r²SCAN predicts that hexagonal SmCsS2 (P63/mmc) (remark: 4f moments left out) has a net magnetic moment of 0.00 μB per atom.

r²SCAN, harmonic gives monoclinic CaC2 (P2) a lowest optical phonon at Γ (negative if imaginary) by r2SCAN of 112 cm⁻¹, a highest phonon at Γ without the LO shift by r2SCAN of 1876 cm⁻¹, a lowest phonon among the waves that double the cell (negative if imaginary) by r2SCAN of 37 cm⁻¹, a most imaginary phonon (negative, or 0 if there is none) by r2SCAN of 0 cm⁻¹, a top of the phonon spectrum by r2SCAN of 1949 cm⁻¹ and a mean phonon frequency by r2SCAN of 495 cm⁻¹. As measured, CaC2 (I4/mmm) has a highest zone-centre phonon of 1864 cm⁻¹ (powder, Raman at room temperature).

r²SCAN+U gives cubic WAmRa2O6 (Fm-3m) an electrons per atom (filled shells, Am 6d) of 1.2, a band centre from the Fermi level (filled shells, Am 6d) of -5.16 eV, an electrons per atom (filled shells, Am 5f) of 6.5, a band centre from the Fermi level (filled shells, Am 5f) of -0.45 eV, an electrons per atom (filled shells, W 5d) of 3.1 and a band centre from the Fermi level (filled shells, W 5d) of -6.17 eV.

r²SCAN predicts that triclinic W2CuLi2O8 (P-1) (at a temperature of 600 K) has a median free path (heat carriers) of 13 nm, a median speed (heat carriers) of 2.6 km/s and a median lifetime (heat carriers) of 4.1 ps.